Calculated properties

Crystal  Symmetry  lab value  Method  aa component of the lattice thermal conductivity tensor at 300 K (BTE with r2SCAN force constants) [W/m-K]  Phonon thermal conductivity along b at 300 K from r²SCAN Boltzmann transport calculations [W/m-K]  Lattice contribution to the c-axis thermal conductivity at 300 K from Boltzmann transport theory at the r2SCAN level [W/m-K]  Phonon mean free path at 50% cumulative lattice thermal conductivity at 300 K (BTE, r2SCAN) [nm]  Direction-averaged phonon thermal conductivity of the isotopically pure crystal at 300 K from the Boltzmann transport equation with r2SCAN [W/m-K]  τ<sub>4ph</sub>⁻¹/τ<sub>tot</sub>⁻¹ for heat-carrying modes (r2SCAN-BTE, T = 300 K) [%]
HfTiO<sub>4</sub> (hafnium titanate)  No. 18  -  r2SCAN  4.99  6.30  3.39  31.7  4.91  7.6
Sb2Se3  P21/c  Sb2Se3 (Pnma): thermal conductivity 1 W/(m K) (300 K)  r2SCAN+rVV10  1.28  0.60  1.73  21.1  1.22  8.8